r2SCAN gives Cr3CAs [Cmcm] a magnetic moment of 0.60 Bohr magnetons per atom.
r2SCAN+U predicts that Na2CrO3 [Cmc21] has a calculated smallest direct band-gap energy E_g,dir of 1.74 eV.
r2SCANh gives Ba2SiS4 [Pnma] an E_f of -1.93 eV atom⁻¹.
r2SCAN+rVV10 predicts that anatase-type TaON has a mass density of 8.98 g cm⁻³ and a cohesive energy of 7.43 eV atom⁻¹.
r2SCAN predicts that Ti7Rh9 [Cmm2] has an rms Fermi velocity of 2.59 10⁵ m/s.
HSE06 gives TiTaO4 [I41md] a magnetic moment of 0.17 Bohr magnetons per atom.
When GaAs (sphalerite, F-43m) is measured, the band gap is 1.43 eV (at Γ). DD-RSH-CAM with spin-orbit coupling predicts that wurtzite GaAs [P63mc] has a calculated band gap of 1.45 eV.
Experiment gives LiCdBO3 (P-6) a density of 4.5 g/cm³ (hexagonal, single crystal). r2SCANh gives LiCdBO3 [P-6] a calculated smallest direct band-gap energy E_g,dir of 3.94 eV, a mass density of 4.59 g cm⁻³ and an E_hull (compound itself excluded from the hull) of -20 meV/atom.
In experiments on Ag2HgS2 (P21/c), the density is 7.85 g/cm³ (imiterite). r2SCAN gives Ag2HgS2 [P21/c] a mass density of 6.66 g cm⁻³, an E_hull (compound itself excluded from the hull) of 30 meV/atom and a cohesive energy of 2.56 eV atom⁻¹.
r2SCAN+D3(BJ) gives a freestanding sheet of BiTeI [P3m1] (2-layer) a cleaving energy of 0.26 J m⁻².
r2SCAN predicts that ZrGeF6 [R3] has a magnetic moment of 0.00 Bohr magnetons per atom.
In experiments on TiNiSn (F-43m) at ambient pressure, the volume is 17.44 Å³/atom (diffraction). MACE-MPA-0 (machine-learned potential) gives half-Heusler TiNiSn (at a pressure of 7.5 GPa) an average volume per atom of 16.7 A^3/atom.
PBEsol gives Pb3CdSe4 [R-3m] a harmonic mean of the directional hole effective masses of 0.207 m_e, a G_VRH of 24.14 GPa, an isotropic Young's modulus in the Voigt–Reuss–Hill (VRH) scheme of 63.60 GPa, an elastic constant C11 of 87.07 GPa and an elastic constant C12 of 41.89 GPa.
GW (G0W0 from r2SCAN) predicts that SnP2Se6 [C2] has a calculated band gap of 1.44 eV.
r2SCAN+rVV10 predicts that HgIO3 [P-1] has a mass density of 7.00 g cm⁻³, an E_hull (compound itself excluded from the hull) of 70 meV/atom and a cohesive energy of 2.48 eV atom⁻¹.
PBE gives BiPTa2O4S4 [Cm] a harmonic mean of the directional hole effective masses of 1.318 m_e.